Calculated properties

Within DFT (r2SCAN), MgMn2S4 (space group I41/amd) is found to have a volume of 19.6 Å³ per atom.
Within DFT (r2SCAN), Ir2ZnB (space group P63/mmc) is found to have a volume of 12.3 Å³ per atom.
Mn3RhN (space group Amm2, No. 38) was studied in DFT (r2SCAN), where its volume equals 12.2 Å³ per atom. In the lab, Mn3RhN (Pm-3m) shows a volume of 12.21 Å³/atom (diffraction).
Pb3CdTe4 (space group Cmmm, No. 65) was studied in PET-OMAD-S (machine-learned potential), where its volume equals 31.8 Å³ per atom.
Within DFT (r2SCAN), Li2Ba2ZrS5 (space group C2/m) (+0.5% biaxial strain in the (001) plane) is found to have a volume of 23.6 Å³ per atom.
barium cuprate (space group Cmmm, No. 65) was studied in MACE-MPA-0 (machine-learned potential), where its volume equals 15.6 Å³ per atom.
CdAlBiTe (space group Pmn2_1, No. 31) was studied in r2SCAN+rVV10, where its volume equals 33.0 Å³ per atom.
ordered KTe0.5S1.5 (space group Cc, No. 9) was studied in DFT (PBEsol), where its volume equals 30.1 Å³ per atom. When KTe0.5S1.5 (P21/c) is measured, the volume is 31.75 Å³/atom (293 K, diffraction).
Sc4IrZn3 (space group P4/mmm, No. 123) was studied in DFT (r2SCAN), where its volume equals 17.9 Å³ per atom.
Within DFT (r2SCAN), Sc3GaTe2 (space group C2/m, No. 12) is found to have a volume of 24.3 Å³ per atom.
Within DFT (r2SCAN), InAl5N5As (space group Cm, No. 8) is found to have a volume of 12.7 Å³ per atom.
Within r2SCAN+rVV10, Ba8PdN2 (space group C2/m) is found to have a volume of 50.5 Å³ per atom.